Computed values

BaRu₂SiP in I4mm was studied in PBEsol+DMFT, where its calculated bandgap equals 0.00 eV.

Within HSE06, K2AgClF6 in P-1 is found to have a calculated bandgap of 2.54 eV.

Within HSE06, Sr₅CaSe₆ in C2/m is found to have a calculated bandgap of 3.04 eV.

Sr₂WO₅ in C2/c was studied in GW (G₀W₀@r2SCAN), where its calculated bandgap equals 4.37 eV. Experimentally, Sr2WO5 (Pna21) has a band gap of 4.0 eV (powder, UV-vis diffuse reflectance).

Ca₂CuNiSi₄ in Imm2 was studied in HSE06, where its calculated bandgap equals 0.00 eV.

Within HSE06, ErZrBi in P4/nmm (pressure: 1.5 GPa) is found to have a calculated bandgap of 0.00 eV.

InSn₂VCl₈ in P-1 was studied in HSE06, where its calculated bandgap equals 2.18 eV.

Within BEEF-vdW, Rh₂Ni₃ in Immm ((001)-plane biaxial strain: +1.5%) is found to have a calculated bandgap of 0.00 eV.

Within r2SCAN+rVV10, YAg₅Te₄ in Immm is found to have a calculated bandgap of 0.32 eV.

Within r2SCAN+rVV10, CoNi₄Ag₃ in Cmmm is found to have a calculated bandgap of 0.00 eV.

Ti₃OsIr in P4mm was studied in r2SCAN, where its calculated bandgap equals 0.00 eV.

Within HSE06+D3, a sheet of HfSn2Se6 in P-31m (3 layers) is found to have a calculated bandgap of 1.12 eV.

Within r2SCAN, DyRh₃C in Pm-3m (remark: 4f levels left out) is found to have a calculated bandgap of 0.00 eV.

A sheet of CaMgSbI (bilayer, parallel stacking, I over Sb) was studied in HSE06+D3, where its calculated bandgap equals 2.09 eV.

CsMn(CN)₃ in Fm-3m was studied in GW (G₀W₀@HSE06), where its calculated bandgap equals 1.31 eV.

Mo₂ZrS₃Te₃ in P3m1 was studied in SG4, where its calculated bandgap equals 0.00 eV.